Within DFT-r2SCAN, K₃RuH₇ (space group No. 42) is found to have an electron effective mass along the b axis of 0.54 m₀, an electron effective mass along c of 0.91 m₀ and an electron mass parallel to the a-axis of 1.1 m₀.

Within DFT-r2SCAN, Sc₄PdPt₃ (space group No. 123) is found to have an average Bader volume of Sc of 10.2 Å³, an average Bader volume of Pd of 22.9 Å³ and an average Bader volume of Pt of 26.0 Å³.

Within r²SCAN+rVV10 with HSE06 band edges, a selenium antisite on the sulfur site in MgCd₂Se₂S (space group No. 36) (in the growth regime where the defect forms most readily) (remark: Its formation energy is below zero at every Fermi level, so either the crystal takes up this defect in bulk, or a competing phase that would limit it isn't listed) is found to have an E_form at the VBM (q = 0) of -0.22 eV.

Within r²SCAN+rVV10, Y₈Ge₃BiTe₄ (space group No. 166) is found to have a R(450 nm) of 33 %, a R(550 nm) of 37 %, a R(633 nm) of 40 % and a R(650 nm) of 40 %.

ZrTi3N3 (space group R3m) was studied in r²SCAN with the coupling to phonons, where its Sommerfeld coefficient γ (r2SCAN, SOC-corrected where applicable) equals 11.39 mJ/(mol K²).

Within DFT-r2SCAN, Ti₃Ni₃Ge₂Si (space group No. 189) is found to have a modulus of elasticity in shear of 93.9 GPa, a Young's modulus E of 239 GPa, a negative ratio of transverse to axial strain of 0.27, a calculated density of 6.78 g cm⁻³, a bulk modulus of elasticity of 177 GPa and an elastic anisotropy index Aᵁ of 0.25.

Within r²SCAN+U, perovskite DyFeO₃ (evaluated at temperature T = 300 K) is found to have a 50% quantile of the κ_L-weighted phonon frequency distribution for a 100 nm grain size of 76 cm⁻¹ and a 90% quantile of the κ_L-weighted phonon frequency distribution for a 100 nm grain size of 294 cm⁻¹.

MgMnF₄ (space group No. 14) was studied in r²SCAN+U, where its electron DOS effective mass equals 0.55 m₀, its N_C (300 K) equals 1e+19 per cm³, its separation between the lowest conduction band and the next one of the same spin equals 1.03 eV, its effective mass of holes equals 35 m₀, its effective hole mass for density of states calculations equals 25 m₀ and its effective DOS N_v (T = 300 K) equals 3.1e+21 per cm³.

Within DFT-r2SCAN, Mn₂Fe₃Al₄ (space group No. 139) is found to have a volume per atom of 13.0 Å³ per atom.

Within r²SCAN+rVV10, Cs₂La₁₀Co₂I₁₇ (space group No. 12) is found to have a principal EFG component V_zz at the Cs site of -1.88 ×10²¹ V/m², an EFG asymmetry parameter η at the Cs site of 0.11, a Cs quadrupolar coupling constant C_Q (absolute value) of 0.156 MHz, a highest NQR transition frequency for Cs of 0.033 MHz, a principal EFG component V_zz at the Co site of 19.4 ×10²¹ V/m² and an EFG asymmetry parameter η at the Co site of 0.17.

Electrons in NaSmSe2 (space group R-3m) was studied in r²SCAN with spin–orbit coupling, where its S (300 K, doping 1e+18 cm⁻³) equals -522 μV/K, its S (300 K, doping 1e+19 cm⁻³) equals -326 μV/K, its S (300 K, doping 1e+20 cm⁻³) equals -146 μV/K and its S (300 K, doping 1e+21 cm⁻³) equals -40 μV/K.

Pt₃S₂ (space group No. 65) was studied in r²SCAN+rVV10, for the best-conducting or the mean polarisation (remark: above a zero of ε1 at 3.05 eV that is too damped to count), where its first plasmon energy E_p (best-conducting or mean polarisation) equals 18.41 eV.

Within AFQMC on cohesion (against r²SCAN), Ga₂SbP (space group No. 122) is found to have an AFQMC correction to the cohesive energy of 0.15 eV/atom.

Zr₁₁Co₄Al₉ (space group No. 65) was studied in DFT-r2SCAN, where its magnetic moment per atom equals 0.00 μB/atom.

Within DFT-r2SCAN, the (001) facet of Sc₂FeGe₂ (space group No. 12) (Sc termination above Ge) is found to have a work function φ of 3.50 eV.

Within r²SCAN with spin–orbit coupling, holes in SrCaLaSbO₆ (space group No. 7) (remark: The holes are so heavy that they may hop rather than move in bands, which the calculation assumes) is found to have a S (300 K, doping 1e+18 cm⁻³) of 748 μV/K, a S (300 K, doping 1e+19 cm⁻³) of 550 μV/K, a S (300 K, doping 1e+20 cm⁻³) of 353 μV/K and a S (300 K, doping 1e+21 cm⁻³) of 166 μV/K.

BaPdGeSi₂ (space group No. 107) was studied in DFT-HSE06, where its compression modulus equals 79 GPa.

Within DFT-HSE06, LiCa₂PuO₆ (space group No. 14) is found to have a computed bandgap energy of 3.16 eV.

Ti₂CSi MAX phase (under biaxial strain of +0.5% in the (0001) plane) was studied in DFT-r2SCAN, where its a-axis length equals 3.063 angstrom, its cell length c equals 12.75 angstrom, its calculated density equals 4.355 g cm⁻³, its mean nearest-neighbour (NN) spacing equals 2.261 angstrom, its min. Si–1NN distance equals 2.682 angstrom and its largest Si–ligand distance in the first coordination shell equals 2.682 angstrom. Experimentally, unstrained Ti2CSi (P63/mmc) has a = 3.047, c = 12.804 Å (powder XRD).

CuInTeS (space group No. 9) was studied in r²SCAN+rVV10, where its m_h* (19° from a*) equals 0.79 m₀, its hole effective mass along the b axis equals 0.80 m₀ and its effective mass of holes at 19° to the c-axis equals 1.0 m₀.

In₃AsS₃ (space group No. 8) (evaluated at temperature T = 600 K) was studied in r²SCAN+rVV10, where its Λ_median of heat-carrying phonons equals 9.5 nm, its median phonon group velocity (heat-carrying modes) equals 1.6 km/s and its median τ_ph (heat carriers) equals 6.6 ps.

The (11-20) surface of Ba3Au (space group R-3m) (9.2 Å film) was studied in DFT-PBEsol, where its work function φ equals 2.45 eV.

Within DFT-r2SCAN, NaHoP₄O₁₂ (space group No. 14) is found to have an average Bader charge of Na of 0.91 e, an average Bader charge of Ho of 2.38 e, an average Bader charge of P of 3.88 e and an average Bader charge of O of -1.57 e.

Within DFT-r2SCAN, Rh2ZnGa2 (space group P4/mbm) is found to have a density of states at the Fermi level of 0.35 per eV per atom.

Within r²SCAN with spin–orbit coupling, holes in PbSn₃Te₄ (space group No. 65) (remark: The undoped crystal's own electrons and holes change the coefficient by 10 μV/K or more up to 10¹⁸ per cm³ at 300 K, up to 10¹⁹ at 600 K and up to 10²⁰ at 900 K, and the second set's often at heavier doping and lower temperature too. Those values hang on the gap, and on giving electrons and holes the same relaxation time. r2SCAN usually makes a gap too narrow. HSE06 gives these bands a gap of 0.05 eV) is found to have a peak thermoelectric power factor per relaxation time at room temperature for a thermopower magnitude of 100 μV/K or more of 49 ×10¹⁰ W/(m K² s).

Within DFT-PBEsol, Ga₂PAs (space group No. 8) is found to have a hole conductivity effective mass (directional harmonic mean) of 0.189 m₀.

Within DFT-r2SCAN, Cr₄GaAlC₂ (space group No. 187) is found to have a volume per atom of 11.3 Å³ per atom.

Y₃Ir₂In₃ (space group No. 189) was studied in PBEsol with spin–orbit coupling, where its superconducting gap Δ equals 0.19 meV, its superconducting gap spread equals 61 %, its London penetration depth λ_L equals 73 nm, its superconducting coherence length equals 280 nm, its electronic heat capacity coefficient renormalised by electron-phonon coupling equals 19 mJ/(K² mol of formula units) and its total DOS at the Fermi level (both spins) equals 0.64 per eV per atom.

Cs₂Pb(NO₃)₂Cl₂ (space group No. 141) was studied in DFT-HSE06, where its computed minimum direct energy gap equals 3.84 eV, its computed band-gap energy (incl. SOC) equals 3.00 eV and its computed spin-orbit-corrected direct band-gap energy equals 3.00 eV.

Within DFT-r2SCAN, ZrSeS (space group No. 115) (+1% strain applied along the [100] axis) is found to have a volume per atom of 25.4 Å³ per atom.

MnNi4Ir (space group Cmmm) was studied in DFT-r2SCAN, where its volume per atom equals 11.7 Å³ per atom.

B2 TmCd was studied in r²SCAN+D3, where its elastic stiffness c33 equals 92.3 GPa, its elastic stiffness c44 equals 54.4 GPa and its elastic stiffness c66 equals 54.4 GPa.